At the DFT (PBEsol) level, monteponite (CdO) shows a lattice constant a of 4.707 Å, a density of 8.178 g/cm³, a mean distance to the nearest neighbour of 2.354 Å and a mean distance from Cd to its 6 nearest neighbours of 2.354 Å. Experiment gives it a = 4.695 Å (cubic) and a density of 8.15 g/cm³ (rock-salt).
According to r2SCAN+rVV10, a N dopant on an O site (NO) (site 2 of 4) in rhombohedral NiO₈ICl (#146) (1/24 substitution) has a lattice constant a of 4.927 Å, a lattice constant c of 21.52 Å, a mean distance from the doped site to its nearest neighbour of 1.493 Å and a change in volume per atom of 0.331 %.
At the DFT (PBEsol) level, tetragonal InAlP₂ (#115) shows a lattice constant a of 4.008 Å, a lattice constant c of 5.665 Å, a density of 3.718 g/cm³, a mean distance to the nearest neighbour of 2.420 Å, a shortest distance from P to its first shell of neighbours of 2.384 Å and a longest distance from P to its first shell of neighbours of 2.528 Å.
According to DFT (PBEsol), a sheet of BiSbSeTe2 has a lattice constant a of 4.206 Å, a mean distance to the nearest neighbour of 2.957 Å, a height between the outermost atoms of 7.293 Å and a mean distance from Se to its 3 nearest neighbours of 2.857 Å.
According to DFT (PBEsol), PtCu3 (Pm-3m) (+1.5% biaxial strain in the (111) plane) has a lattice constant a of 3.688 Å, a density of 12.77 g/cm³, a mean distance to the nearest neighbour of 2.584 Å, a shortest distance from Cu to its first shell of neighbours of 2.584 Å, a longest distance from Cu to its first shell of neighbours of 2.632 Å and a strain normal to the (111) plane of -1.300 %. In the lab, unstrained PtCu3 (ordered Cu3Au type, Pm-3m) shows a = 3.682 Å.
At the DFT (PBEsol) level, Hf2GeSiO8 (Pm) shows a lattice constant a of 4.530 Å, a lattice constant b of 3.033 Å, a lattice constant c of 9.197 Å, a density of 7.697 g/cm³, a mean distance to the nearest neighbour of 1.901 Å and a β of the conventional cell of 90.50 °.
At the DFT (PBEsol) level, cuprite-type Ag₂O shows a lattice constant a of 4.704 Å, a density of 7.396 g/cm³, a mean distance to the nearest neighbour of 2.037 Å and a mean distance from Ag to its 2 nearest neighbours of 2.037 Å. Measurements on Ag2O (Pn-3m) find a = 4.72 Å (cuprite) and a density of 7.14 g/cm³ (cubic, 289.65 K).
According to DFT (PBEsol), 2H-LiNbS₂ (at 3 GPa) has a lattice constant a of 3.301 Å, a lattice constant c of 12.60 Å, a density of 4.580 g/cm³, a mean distance to the nearest neighbour of 2.469 Å, a shortest distance from Nb to its first shell of neighbours of 2.466 Å and a longest distance from Nb to its first shell of neighbours of 2.466 Å. Experimentally, LiNbS2 (P63/mmc) at ambient pressure has a = 3.331, c = 12.9 Å (diffraction).
At the DFT (PBEsol) level, hexagonal Be (#194) shows a lattice constant a of 2.262 Å, a lattice constant c of 3.550 Å, a density of 1.903 g/cm³, a mean distance to the nearest neighbour of 2.204 Å and a mean distance from Be to its 12 nearest neighbours of 2.233 Å. In experiments on it, a = 2.286, c = 3.585 Å (A3 (hexagonal close-packed), 298 K) and the density is 1.85 g/cm³ (HCP, 298 K).
At the DFT (PBEsol) level, macedonite (PbTiO₃) shows a lattice constant a of 3.861 Å, a density of 7.925 g/cm³, a mean distance to the nearest neighbour of 1.991 Å and a longest distance from O to its first shell of neighbours of 1.967 Å. When it is measured, a = 3.902, c = 4.156 Å (tetragonal perovskite, single crystal, 298 K, neutron diffraction) and the density is 7.9 g/cm³ (single crystal).
According to DFT (PBEsol), hcp Zn (P63/mmc) (at 8 GPa) has a lattice constant a of 2.545 Å, a lattice constant c of 4.723 Å, a density of 8.196 g/cm³, a mean distance to the nearest neighbour of 2.545 Å, a shortest distance from Zn to its first shell of neighbours of 2.545 Å and a longest distance from Zn to its first shell of neighbours of 2.781 Å. Measurements on Zn (hcp, P63/mmc) at ambient pressure find a = 2.665, c = 4.947 Å and a density of 7.14 g/cm³ (293 K).
According to DFT (PBEsol), CuAu-ordered GaAlN₂ (#115) (biaxial ε_∥ = +2.4%, (001) plane) has a lattice constant a of 3.218 Å, a lattice constant c of 4.301 Å, a density of 4.651 g/cm³, a mean distance to the nearest neighbour of 1.922 Å, a shortest distance from Ga to its first shell of neighbours of 1.962 Å and a longest distance from Ga to its first shell of neighbours of 1.962 Å.
At the DFT (PBEsol) level, wurtzite CdSe shows a lattice constant a of 4.307 Å, a lattice constant c of 7.030 Å, a density of 5.628 g/cm³, a mean distance to the nearest neighbour of 2.636 Å, a shortest distance from Cd to its first shell of neighbours of 2.636 Å and a longest distance from Cd to its first shell of neighbours of 2.641 Å. Experiment gives CdSe (P63mc) a = 6.05 Å and a density of 5.6738 g/cm³ (cadmoselite, X-ray density).
According to DFT (PBEsol), β′-MgAg has a lattice constant a of 3.284 Å, a density of 6.196 g/cm³ and a mean distance to the nearest neighbour of 2.844 Å. In the lab, MgAg (Pm-3m) shows a = 3.32 Å (B2) and a density of 6.07 g/cm³ (beta', single crystal, 200 K).
According to DFT (PBEsol), trigonal GaAl₂N₃ (#156) has a lattice constant a of 3.125 Å, a lattice constant c of 7.654 Å, a density of 4.250 g/cm³, a mean distance to the nearest neighbour of 1.901 Å, a shortest distance from Al to its first shell of neighbours of 1.887 Å and a longest distance from Al to its first shell of neighbours of 1.907 Å.
At the DFT (PBEsol) level, tetragonal ScCu₂ (#139) shows a lattice constant a of 3.254 Å, a lattice constant c of 8.260 Å, a density of 6.534 g/cm³ and a mean distance to the nearest neighbour of 2.644 Å.